Simulation summary

- sodium hydrogen selenide (C2): HSEsol calculated bandgap 3.5 eV
- La3Sn4Ge2 (C2/m): LDA (VWN) calculated bandgap 0.0 eV
- C44H26 (P-1): r2SCAN+rVV10 calculated bandgap 1.9 eV
- Mo4Ru3Al (P4/mmm): DFT (LDA) calculated bandgap 0.0 eV
- vanadium dioxyfluoride (P31): DFT-r2SCAN calculated bandgap 2.4 eV
- vanadyl difluoride (Cc): r2SCAN+U calculated bandgap 1.9 eV
- neodymium sesquitelluride (Pnma), at the r2SCAN+rVV10 geometry: DD-r2SCANH (remark: 4f levels left out) calculated bandgap 0.5 eV [experimental value: Nd2Te3 (phase not stated): band gap = 0.8 eV]
- Tl2ReBr2Cl4 (I4/mmm): r2SCAN+rVV10 calculated bandgap 1.6 eV
- Ba2Cu2AlF11 (P32): DFT-r2SCAN calculated bandgap 1.8 eV
- KYS2 (R-3m): PBEsol+U calculated bandgap 2.2 eV [experimental value: KYS2 (R-3m): band gap = 4.01 eV (doped, band edge in photoluminescence excitation)]
- monoclinic RDP (P21/m): DFT-HSE06 calculated bandgap 7.1 eV
- AlSiO3(OH) phase Egg: DFT-HSE06 calculated bandgap 8.0 eV
- Fe3Ni2N (P4132): DFT-r2SCAN calculated bandgap 0.0 eV
- Ta4NbC4 (I4/m): PBEsol+DMFT calculated bandgap 0.0 eV
- C28H16S2 (P21/c), under 1.5 GPa: HISS calculated bandgap 2.6 eV
- FrK2Ag3Sb2 (R-3m): DFT-HSE06 calculated bandgap 1.5 eV
- Cs2Ni2RhS4 (Fmmm): r2SCAN+rVV10 calculated bandgap 0.0 eV
- WTi3O8 (Immm), (001) plane strained biaxially by +2.4%: DFT-HSE06 calculated bandgap 0.0 eV
- yttrium scandate (Ibca): DFT-HSE06 calculated bandgap 5.6 eV [experimental value: YScO3 (phase not stated): band gap = 5.8 eV (film, co-sputtered on Ge)]
- OsGa3 (P42/mnm), (001) plane strained biaxially by -1.2%: DFT-HSE06 calculated bandgap 1.2 eV
- Cs2TbYS4 (P-3m1): DFT-HSE06 (remark: 4f levels left out) calculated bandgap 3.1 eV
- RbK2Li9Nb12O24 (P-31m): DFT-HSE06 calculated bandgap 2.4 eV
- beta-rhenium tetrachloride (P2/c): DFT-HSE06 calculated bandgap 2.4 eV
- Rb2AcOsO6 (Fm-3m): DFT-HSE06 calculated bandgap 0.9 eV